DFT results

According to r2SCAN+rVV10, averaged at 300 K, SrAl2Te4 in I422 has an average hole effective mass of 0.58 m_e.
According to rev-vdW-DF2, CsF₃Pb in R3c has a volumetric mass density of 5.91 g/cm³ and a ΔE vs. competing phases of -15 meV per atom. In the lab, CsF3Pb (Pm-3m) shows a density of 6 g/cm³.
According to DFT-r2SCAN, B₂Sc₂Sn in R3̄m has a ΔH_f of -0.73 eV per atom.
According to DFT-r2SCAN, hexagonal PdTe ((0001) plane strained biaxially by -0.75%) has an electronic DOS in a window of about ±0.2 eV centered on the Fermi energy of 0.503 states/eV per atom, an avg. Fermi velocity v_F of 5.746 10⁵ m/s, a direction-averaged ω_p of 5.584 eV, a ħω_p,ab of 4.984 eV, a Drude plasma frequency for light polarized along c of 6.622 eV and a (ρλ)_avg over directions of 10.48 10⁻¹⁶ Ω m².
At the DFT-PBE level, wurtzite ZnSe in P63mc (-1% biaxial strain in the (0001) plane) (remark: doubtful) shows a static dielectric constant of 10.3. In experiments on unstrained ZnSe (F-43m), the static permittivity is 9.1 (clamped).
At the an estimate of Eu²⁺'s light (r2SCAN+U ΔSCF and a learned potential's force constants, scaled to measurement) level, BF₄Rb in P4̄3m shows a predicted 5d → 4f emission energy E_em of Eu²⁺ of 3.27 eV.
According to spin-polarised G0W0 from r2SCAN, CrMnO₆Rh₂ in P1 (start: r²SCAN) has a r²SCAN-based G₀W₀ offset of the lowest unoccupied d level above the conduction band edge of 0.00 eV.
At the r2SCAN+rVV10 level, B₂O₆PbTe in R3̄ shows an electron band mass of 0.92 m_e.
According to r2SCAN+rVV10 with independent particles and HSE06's gap, at 589 nm, AlSb in F4̄3m (gap: HSE06, wavelength: 589, thickness: 500) has an index of refraction at λ = 589 nm (if hν is below the direct bandgap) of 3.69 and a refractive-index anisotropy Δn at 589 nm (when below the direct energy gap) of 0.000.
At the r2SCAN+rVV10 level, I₆PdRb₂ in Fm3̄m shows a volumetric mass density of 5.00 g/cm³, a ΔE vs. competing phases of -10 meV per atom and a crystal binding energy relative to isolated atoms of 2.53 eV per atom.
According to PET-OMAD-S (machine-learned potential), AuCu3-type Ga₃Sc has an atomic volume of 16.5 A^3/atom. In experiments on it, the volume is 17.17 Å³/atom (diffraction).
At the DFT-r2SCAN level, a (100) slab of MoS₄Ta in Pmma shows a specific surface energy of 0.04 J/m^2.
At the DFT-r2SCAN level, AlN₅Ti₄ in P3m1 (spin polarization neglected) shows an atomic volume of 9.9 A^3/atom.
According to DFT-r2SCAN, Ba₃CoH₅ in I4/mcm has an atomic volume of 17.6 A^3/atom.
According to DFT-PBEsol, Mo₂NbTa in Cmmm has a polycrystalline transverse sound velocity of 2.631 km/s and an elastic-constant Debye temperature T_D of 347.1 K.
At the PET-OMAD-S (machine-learned potential) level, Ge₂SeSnTe₂ in P3m1 (+1.5% (0001) biaxial strain, out-of-plane dimension fixed) shows an E(ε) − E(0) of 3.556 meV per atom and a direction-averaged in-plane stress σ_ip (positive for tension) of 1.446 GPa.
According to DFT-r2SCAN, In₂P₂Sr in P6₃/mmc has an atomic volume of 26.4 A^3/atom. In the lab, it shows a volume of 25.86 Å³/atom (90 K, diffraction).
At the DFT-PBE level, Al₃Os in P4₂/mnm shows an atomic volume of 17.9 A^3/atom.
According to r2SCAN+rVV10, AsH₆LiO₆ in P3 has a volumetric mass density of 3.09 g/cm³, a ΔE vs. competing phases of 18 meV per atom and a crystal binding energy relative to isolated atoms of 3.86 eV per atom.
According to LDA (VWN), hexagonal WC in P-6m2 has an electronic DOS in a window of about ±0.2 eV centered on the Fermi energy of 0.150 states/eV per atom, a direction-averaged ω_p of 3.383 eV, a ħω_p,ab of 3.431 eV, a Drude plasma frequency for light polarized along c of 3.285 eV, a (ρλ)_avg over directions of 24.01 10⁻¹⁶ Ω m² and a basal-plane resistivity scaling figure of merit (ρ_0λ) of 22.73 10⁻¹⁶ Ω m².
At the r2SCAN linear response level, F₃KPd in Pm3̄m shows a magnon bandwidth from linear-response theory of 387 meV, a paramagnetic Curie temperature θ_p from linear-response theory of -1041 K and a magnon velocity from linear response of 145.5 km/s.
At the DFT-PBEsol level, anatase O₂Ti in I4₁/amd shows a calculated band-gap energy of 2.07 eV. Experiment gives it a band gap of 3.4 eV.
According to r2SCAN+U, F₈MnTi in Imm2 (remark: the magnetic order is undecided) has a maximum local moment m_max of 2.40 μ_B, a saturation magnetization of 0.00 T and a ferromagnetic stabilization energy relative to the lowest competing magnetic order of 0.0 meV per magnetic atom.
At the DFT-PBE level, BU in C2/m shows a volumetric mass density of 15.41 g/cm³, a ΔE vs. competing phases of 47 meV per atom, a crystal binding energy relative to isolated atoms of 6.66 eV per atom and a total DOS at the Fermi energy of 1.38 per eV per atom.